1. K<sub>2</sub>PdS<sub>2</sub>O<sub>8</sub> (space group #2): r2SCAN mean on site force constant (K) 38 N/m, mean on site force constant (Pd) 339 N/m, mean on site force constant (S) 1195 N/m, mean on site force constant (O) 361 N/m
2. CrMgAc<sub>2</sub>O<sub>6</sub> (space group #14): r2SCAN+U mean spins with what they induce (Cr) 2 μB
3. TiTa2O6 (space group P42/mnm): r2SCAN states at Fermi level with spin-orbit coupling 0.07 per eV per atom, cohesive energy with spin-orbit coupling 7.12 eV/atom
4. AlInMnSe<sub>4</sub> (space group #82), at a temperature of 600 K: r2SCAN+rVV10 lattice thermal conductivity within one 100 nm grain (a) 1.4 W/(m K), lattice thermal conductivity within one 100 nm grain (b) 1.4 W/(m K), lattice thermal conductivity within one 100 nm grain (c) 2.0 W/(m K)
5. Ag<sub>5</sub>Si<sub>3</sub> (space group #12): PET-OMAD-S (machine-learned potential) energy of formation 0.18 eV per atom
6. sphalerite zinc telluride: r2SCANh isotropic shear modulus 25.6 GPa, isotropic Young's modulus 65.5 GPa, isotropic Poisson's ratio 0.282, elastic constant C11 72.3 GPa, elastic constant C12 39.0 GPa, elastic constant C13 39.0 GPa [lab value: shear modulus 23.5 GPa, Young's modulus 61 GPa (literature aggregate value), Poisson's ratio 0.3 (isotropic average of measured elastic constants), C11 71.1 GPa (298 K), C12 40.78 GPa (cubic, single crystal, 298 K)]
7. KPb2NpCl8 (space group P2/m): r2SCAN+rVV10 effective density of valence states at 300 K 7.7e+20 per cm³, distance to the next valence band of its spin 0.08 eV, distance to the valence top of the other spin 1.90 eV
8. Fe<sub>2</sub>PaB<sub>6</sub> (space group #71): r2SCAN magnetisation 0.42 T, spin polarisation at Fermi level -9 %
9. (0 0 1) AlGaIr<sub>2</sub> surface (space group #123): PBEsol work function 4.41 eV
10. CaZnC<sub>2</sub>O<sub>6</sub> (space group #148), Al<sub>Zn</sub>: r2SCAN with HSE06 band edges (remark: further charges may be stable) zero phonon line (hole capture at charge 0) 4.37 eV, relaxation energy (hole capture at charge 0) 2.38 eV, mean phonon energy (hole capture at charge 0) 93 meV, lower bound on the Huang Rhys factor (hole capture at charge 0) 25.5, classical barrier to nonradiative capture (hole capture at charge 0) 0.41 eV, emission peak if radiative (hole capture at charge 0) 1.99 eV
11. MgTi4B4N3 (space group P-3m1): r2SCAN volume 9.1 Å³ per atom
12. Cu3Au-type InZr<sub>3</sub>: PBEsol with the coupling to phonons Sommerfeld coefficient γ 8.26 mJ/(mol K²)